Simulation summary

Q: What does r²SCAN+rVV10 give for Au2Se (space group Pn-3m)?
A: The volume is 27.8 Å³ per atom.

Q: What does DFT (r2SCAN) give for BaMo2P2 (space group I4/mmm)?
A: The volume is 20.9 Å³ per atom.

Q: What does DFT-PBEsol give for CuAu-ordered GaAs0.5Sb0.5 (space group P-4m2)?
A: The volume is 25.6 Å³ per atom.

Task: estimate the r²SCAN+U result for CaMnF6 (space group R-3).
Answer: volume 13.8 Å³ per atom

Q: What does DFT-PBE give for TaMoN2 (space group P-6m2)?
A: The volume is 10.5 Å³ per atom.

Task: estimate the PET-OMAD-S+D3(BJ) (machine-learned potential) result for ordered CdS0.5Te0.5 (space group P-4m2).
Answer: volume 28.2 Å³ per atom

Q: What does DFT (r2SCAN) give for delafossite LaCuO2 (space group R-3m) (at p = 4 GPa)?
A: The volume is 17.5 Å³ per atom.
Experiment gives LaCuO2 (R-3m) at ambient pressure a volume of 18.10 Å³/atom (diffraction).

Task: estimate the hybrid DFT (HSE06) result for SrBeGeO4 (space group P63).
Answer: volume 12.9 Å³ per atom

Task: estimate the r²SCAN+rVV10 result for GaAlTe5 (space group I-4).
Answer: volume 31.7 Å³ per atom

Task: estimate the DFT-PBEsol result for ScInAl2N4 (space group R3m).
Answer: volume 10.1 Å³ per atom

Task: estimate the DFT (r2SCAN) result for GeTa3Se6 (space group P6322) (nonmagnetic calculation).
Answer: volume 22.1 Å³ per atom

Q: What does r²SCAN+rVV10 give for Bi2MgTe3I2 (space group P-3m1)?
A: The volume is 35.5 Å³ per atom.

Task: estimate the DFT-PBEsol result for Cd2ZrHfO6 (space group P4/mmm).
Answer: volume 13.5 Å³ per atom

Q: What does DFT (r2SCAN) give for Re2CoIr7 (space group P4/nmm)?
A: The volume is 14.0 Å³ per atom.

Task: estimate the rigid-ion Morse (force field) result for ordered Mg0.5Zn0.5O (space group P4/mmm) ((001) in-plane biaxial strain of +1.2%).
Answer: volume 9.4 Å³ per atom

Task: estimate the PET-OMAD-S (machine-learned potential) result for CaSn2Sb2 (space group P-3m1).
Answer: volume 30.6 Å³ per atom

Task: estimate the r²SCAN+D4 result for ZrOSe (space group P3m1).
Answer: volume 18.2 Å³ per atom

Q: What does MACE-MPA-0+D3(BJ) (machine-learned potential) give for rock-salt CaSe (space group Fm-3m) (+2.25% uniaxial strain along [001])?
A: The volume is 26.0 Å³ per atom.

Task: estimate the DFT (r2SCAN) result for aluminum arsenide (at p = 6 GPa).
Answer: volume 21.4 Å³ per atom
Measurements on AlAs (F-43m) at ambient pressure find a volume of 22.67 Å³/atom (diffraction).

Task: estimate the DFT (r2SCAN) result for YbAl2 (space group Fd-3m).
Answer: volume 20.0 Å³ per atom

Task: estimate the r²SCAN+rVV10 result for CsScI3 (space group P63/mmc).
Answer: volume 39.9 Å³ per atom

Q: What does PET-OMAD-S (machine-learned potential) give for PtCu2Al (space group Fm-3m)?
A: The volume is 12.9 Å³ per atom.

Task: estimate the r²SCAN+rVV10 result for TiICl2 (space group C2/m).
Answer: volume 28.1 Å³ per atom

Q: What does DFT-PBEsol give for Sc5Mg3Rh2Cd2 (space group F-43m)?
A: The volume is 20.7 Å³ per atom.

Q: What does DFT (r2SCAN) give for CsTaS3 (space group Pna21)?
A: The volume is 30.4 Å³ per atom.

Q: What does DFT (r2SCAN) give for CsTiTcAs2 (space group I-4m2)?
A: The volume is 25.0 Å³ per atom.

Task: estimate the DFT (r2SCAN) result for LiMgPtCu (space group F-43m).
Answer: volume 14.0 Å³ per atom

Task: estimate the optB86b-vdW result for In3Ga2Cl7 (space group R3).
Answer: volume 30.6 Å³ per atom

Q: What does DFT (r2SCAN) give for Mg2ZnN2 (space group C2/c)?
A: The volume is 11.6 Å³ per atom.

Task: estimate the DFT (r2SCAN) result for ZrNbN2 (space group P-6m2).
Answer: volume 11.3 Å³ per atom

Task: estimate the DFT (r2SCAN) result for strontium chlorite (space group Amm2).
Answer: volume 16.8 Å³ per atom
In the lab, Sr(ClO2)2 (Ccce) shows a volume of 16.28 Å³/atom (293 K, diffraction).

Q: What does DFT (r2SCAN) give for potassium trithiostannate (space group C2/m)?
A: The volume is 30.8 Å³ per atom.